We ran r2SCAN0 on bromellite (BeO) and found that its rigidity modulus μ of the isotropic aggregate is 175 GPa, its polycrystalline Young's modulus E is 421 GPa, its effective isotropic Poisson ratio is 0.204, its elastic constant C11 is 485 GPa, its elastic constant C12 is 133 GPa and its elastic constant C13 is 93.5 GPa. Experimentally, it has a shear modulus of 159.2 GPa, a Young's modulus of 350 GPa (wurtzite, ceramic), a Poisson's ratio of 0.26 (ceramic), a C11 of 460.6 GPa (single crystal, 300 K), a C12 of 126.5 GPa (wurtzite, single crystal, 298 K, adiabatic) and a C13 of 88.5 GPa (wurtzite, 298 K, ultrasonic).